| crystal | symmetry | lab value | theory | remark | result |
|---|---|---|---|---|---|
| largely disordered AlPb/ZrO2 interface, with 2 interfacial O atoms per nm² | - | - | r2SCAN | a learned potential made the glass; this method failed its lab check | effective workfunction Φ_eff 3.888 eV |
| InSn3Y4 | Pmm2 | - | r2SCAN | - | d_NN(In–Sn) 2.94 Å; Sn–Sn nearest-neighbor distance 3.01 Å; d_NN(Y–Sn) 3.10 Å; d_NN(Y–In) 3.15 Å |
| AcCu2Al | R-3m | - | r2SCAN | - | worst-axis ρ_0λ 17.5 ×10⁻¹⁶ Ω m² |
| BiO3Y | R3c | BiO3Y (defective fluorite-type cubic, Fm-3m): smallest direct gap = 3.6 eV (film, spectroscopic ellipsometry and optical transmission) | HSE06 | - | calculated minimum vertical gap between the valence and conduction bands 4.70 eV; calculated SOC-corrected band gap 4.14 eV; density ρ 7.03 g cm⁻³; formation energy with respect to competing phases 64 meV atom⁻¹ |